When CuCl2 [Pnnm] is calculated with r2SCAN, the average volume per atom is 22.6 Å³ per atom. In the lab, CuCl2 (C2/m) shows a volume of 21.92 Å³/atom (diffraction). We ran r2SCAN on Rh2IrGa3 [P4/mmm] and found that its average volume per atom is 13.7 Å³ per atom. We ran r2SCAN on W5Al2C3 [R-3m] (at 5 GPa) and found that its average volume per atom is 12.5 Å³ per atom. When ScZr4N4 [C2/m] is calculated with r2SCAN, the average volume per atom is 13.3 Å³ per atom. We ran r2SCAN+U on a random solid solution of CaxSr1−xV4O9 (x = 0.25) [P4/n] and found that its average volume per atom is 13.0 Å³ per atom. We ran r2SCAN+rVV10 on Ba5La3Te8 [R-3m] and found that its average volume per atom is 38.8 Å³ per atom. We ran r2SCAN on Y2Cu5Zn12 [R-3m] and found that its average volume per atom is 14.8 Å³ per atom. We ran r2SCAN+U on NaCo2O4 [I41/amd] and found that its average volume per atom is 10.1 Å³ per atom.